First-principles data

LaZnSi (I-4m2) by r²SCAN → V/N 22 Å^3/atom
RaSrY4O8 (Pmc2_1) by r²SCAN → V/N 15 Å^3/atom
RbClF (I4/mmm) by HSE → V/N 26 Å^3/atom
full-Heusler Co2TiGa by r²SCAN → V/N 12 Å^3/atom; vs experiment: volume = 12.50 Å³/atom (diffraction)
Mg2La3Ga (Cmmm) by GGA-PBEsol → V/N 28 Å^3/atom
W3Se3S2Te (Cm) by r2SCAN+D3(BJ) → V/N 20 Å^3/atom
VWIr2 (Imma) by PET-OMat-S (machine-learned potential) → V/N 15 Å^3/atom
TiCr2Al5 (I4/mmm) by r²SCAN → V/N 15 Å^3/atom
Ti5Ta4Pt (P4/mmm) by EAM (force field) → V/N 18 Å^3/atom
ZrIrSi (Pnma) by r²SCAN → V/N 16 Å^3/atom
Zr2WN3 (Immm) by r2SCAN-L → V/N 11 Å^3/atom
Np2TaRh9 (P-3m1) by GGA-PBEsol → V/N 15 Å^3/atom
C10H18O2 (C2) by r2SCAN+rVV10 → V/N 8 Å^3/atom
IrCo3 (Imm2), biaxially strained by +0.8% in the (001) plane by GGA-PBEsol → V/N 12 Å^3/atom
ilmenite NiTiO3 (R-3) by r2SCAN+U → V/N 10 Å^3/atom; vs experiment: volume = 10.08 Å³/atom (diffraction)
Sc3Ag2 (P-3m1) by GGA-PBEsol → V/N 22 Å^3/atom
PbC2Si5 (Cm) by r2SCAN+SOC → V/N 16 Å^3/atom
Li3CdTi4Al4Ga4 (Fmm2) by HSE → V/N 16 Å^3/atom
Pt3In (R-3m) by LDA → V/N 16 Å^3/atom; vs experiment: Pt3In (Pm-3m): volume = 15.86 Å³/atom (diffraction)
LiNbO3-type ZnGeO3 (R3c) by r²SCAN → V/N 9 Å^3/atom
Ge2TiSiO8 (Pmmm) by MACE-MPA-0+D3(BJ) (machine-learned potential) → V/N 9 Å^3/atom
TaMoRhPt (Pmmm) by r²SCAN → V/N 15 Å^3/atom
YBiO4 (I4_1/amd) by GGA-PBEsol → V/N 15 Å^3/atom
CdSbO2F (P2_1/m) by vdW-DF2 → V/N 17 Å^3/atom